CsGa(SeO4)2 (C2/m) by r2SCAN -> nearest-neighbour bond length d(Se–O) 1.61 Å, nearest-neighbour bond length d(Ga–O) 1.94 Å, nearest-neighbour bond length d(Cs–O) 3.12 Å
Sb4Se3SI4 (#6) by r2SCAN+rVV10 -> atomic volume 31.6 A^3/atom
Be2SeS (Pmn21), wavelength: 248, thickness: 2000, diameter: 50, bias: 3, gap: HSE06, bands: semilocal by AMSET (on r2SCAN's bands) -> μn (photodiode) 549.6 cm2/V·s, photodiode hole mobility μh 252.6 cm2/V·s
AlCu2Ba2F12 (#2) by r2SCAN -> largest sphere-integrated spin magnetic moment 1.02 μ_B
BeTe (F-43m), (110) surface, atoms: as cut, against: water by HSE06, as a correction to r2SCAN+rVV10 -> surface HSE06 ionisation potential (IP) 5.25 eV, surface electron affinity (EA) from the HSE06 hybrid functional 2.58 eV
Ba3Sn2P4 (P21/c), C on P's site, site 4e at 0.47 0.07 0.28, in the growth that favours it most by r2SCAN+rVV10 with HSE06 band edges -> formation energy ΔEf with the Fermi level at the center of the bandgap 2.92 eV
CaFe2O4-type calcium gallate by r2SCAN -> elastic shear modulus 103 GPa, Young's modulus (Y) 261 GPa
AuPtPdMg (#47) by r2SCAN -> bulk modulus B0 158 GPa
V3NbNi4 (#139) by r2SCAN -> formation energy per atom -0.14 eV per atom
fluorite-type NiSi2 (111)/tetragonal Bi2O2Te (101) by r2SCAN+rVV10 -> minimum atom–atom distance between film and substrate 1.65 Å
Bi2Pt2Ba (#11) by r2SCAN+rVV10 -> imaginary part of the interband dielectric function at 3 eV 11, imaginary part of the interband dielectric function at 5 eV 8.3
CoSn-type PbRh by vdW-DF-cx -> formation energy per atom -0.03 eV per atom; vs observed: formation enthalpy -33 kJ/mol (high-temperature direct synthesis calorimetry)
NbScS4 (#13) by HSE06 -> lowest zone-center optical phonon frequency (negative if imaginary) 53.88 cm^-1
AlZn3Ca (#107) by r2SCAN -> hyperbolic bandwidth 0.00 eV, ⟨ε2^inter⟩ (800–2500 nm) 25
Hf2Sc3Si4 (#92) by r2SCAN -> EFG Vzz (Hf) 6.02 ×10²¹ V/m², asymmetry parameter of the electric field gradient at Hf 0.63, Hf quadrupolar coupling constant CQ (absolute value) 490 MHz, highest Hf NQR frequency 101 MHz
BiSe2 (bismuth diselenide) (#12), arsenic substituting for selenium, 4i site at (0.39, 0, 0.93), under the growth conditions most favorable for the defect by r2SCAN+rVV10 with HSE06 band edges -> formation energy ΔEf with the Fermi level at the center of the bandgap 1.13 eV